Calculated properties

formula	space group	system	theory	volume [A^3/atom]	measured
CoAlCr2N4	R-3m	-	r²SCAN	8.5	-
MgAs2O6	P42/mnm	-	HSE	9.3	-
Na4Ba2SrAs4	Immm	-	r2SCAN+rVV10	26.6	-
TaV2Fe3	P4/mmm	-	r²SCAN	13.2	-
Sc2MgIn3	Cmmm	-	r²SCAN	22.2	-
BaZrAs2	P63/mmc	-	vdW-DF2	29.2	-
PbTe	P63/mmc	-	r2SCAN+rVV10	34.5	PbTe (Fm-3m): volume 33.73 Å³/atom (diffraction)
Zr3S2Te2Se2	P1	ordered, space group P1, 53% unlike pairs	r2SCAN+D3(BJ)	27.0	-
Rb3Bi3ZrS8	R-3m	-	r2SCAN+rVV10	29.1	-
geversite (PtSb2)	-	-	GGA-PBEsol	22.5	volume 22.28 Å³/atom (diffraction)
CaAuP	Amm2	-	DFT-LDA	20.0	CaAuP (P63/mmc): volume 20.47 Å³/atom (diffraction)
HgZn3SeTe3	R3m	at 3 GPa	GGA-PBEsol	26.6	-